Computed values

Mn2FeCo [#123] was studied in SevenNet-0 (machine-learned potential), where its elastic modulus C44 equals 147.2 GPa and its ν (Hill average) equals 0.244.

Within DFT (r2SCAN), SrCuSi3 [#107] is found to have a theoretical density of 4.36 g/cc, a formation energy with respect to competing phases of 70 meV/atom, an atomization energy per atom of 4.22 eV atom⁻¹ and a density of states at the Fermi level of 0.19 per eV per atom.

Within PET-OMat-S (machine-learned potential), PtPdNi2Ge4 [#6] is found to have a B_0 of 124 GPa.

Within HSEsol, Na4AgAuP2 [#12] is found to have a formation energy of -0.44 eV atom⁻¹.

Within r2SCAN+rVV10, CsThBrCl4 [P21/c] is found to have a formation energy of -2.45 eV atom⁻¹.

Within G0W0 with the Bethe-Salpeter equation (from r2SCAN), TlTcO4 [I41/a] is found to have a calculated optical bandgap at the G0W0/BSE level of 3.43 eV, a lowest direct excitonic transition energy from G₀W₀ and the Bethe–Salpeter equation of 3.50 eV and a calculated electron–hole binding energy counted in the optical gap E_opt of 1.01 eV.

Rb2MnCl4 [#139] was studied in r2SCAN+U+rVV10, where its theoretical density equals 3.03 g/cc. In the lab, Rb2MnCl4 (I4/mmm) shows a density of 2.96 g/cm³ (K2NiF4 type, pycnometry).

tetragonal GeO2 (+1.5% biaxial strain parallel to (001)) was studied in HSE06@PBE, where its calculated electronic band gap equals 3.27 eV. Experimentally, unstrained GeO2 (rutile, P42/mnm) has a band gap of 4.6 eV (single crystal, spectroscopic ellipsometry).

MnI2 [#227] was studied in r2SCAN+U (remark: the magnetic order is undecided), where its maximum atomic magnetic moment μ_max equals 4.65 μ_B, its magnetization equals 0.55 T and its E(lowest non-FM order) − E(FM) equals 0.0 meV per magnetic atom. In experiments on MnI2 (trigonal, P-3m1), the ordered moment is 4.6 μB (for Mn, 1.3 K).

LiF [P4/mmm] was studied in r2SCAN, of the electrons alone, at long wavelengths, where its index of refraction equals 1.263 and its Δn equals 0.022. Experimentally, LiF (cubic, Fm-3m) has a refractive index of 1.3915 (at 589 nm, 298 K).

BeSO4 [#82] was studied in DFT (r2SCAN), where its high-frequency dielectric constant equals 2.39.

Within DFT (r2SCAN), Na2Rh6Tl2Pb3 [P3m1] is found to have an average volume per atom of 19.4 Å³ per atom.

AlB2N3 [I-4m2] was studied in MS2, where its m_e* equals 0.43 m₀.

Within DFT (r2SCAN), Li4(PO4)F [I-4] is found to have a formation energy of -2.68 eV atom⁻¹.

Within DFT (r2SCAN), LaNi4Si12 [Im-3] (no spin) is found to have a theoretical density of 4.50 g/cc, an atomization energy per atom of 4.82 eV atom⁻¹ and a density of states at the Fermi level of 0.404 per eV per atom.

Li3NiF6 [C2/m] was studied in r2SCAN+U, where its theoretical density equals 3.21 g/cc and its formation energy with respect to competing phases equals 48 meV/atom.